formula; space group; system; theory; remark; volume [Å³/atom]; experiment
Al₁₂AuPtSr₂; I4/mmm, #139; -; r2SCAN+SOC; -; 20.1; -
Cu₃NiRu; Imm2, #44; -; r²SCAN; -; 11.7; -
Mg₅O₆Zn; P-4m2, #115; at p = 3 GPa; optPBE-vdW; -; 14.5; -
CsCl-type GaRh; -; -; GAM; -; 14.0; volume = 13.55 Å³/atom (diffraction)
GaLuSeTe₃Zn; P1, #1; -; SevenNet-l3i5 (machine-learned potential); -; 33.1; -
Fe₃Se₄; P-1, #2; -; r²SCAN; -; 20.6; Fe3Se4 (C2/m): volume = 17.70 Å³/atom (diffraction)
F₄NaSc; P3₁, #144; -; r²SCAN; -; 12.4; -
Cr₄In; I4/m, #87; -; PET-OMat-S (machine-learned potential); not the ground state; 13.3; -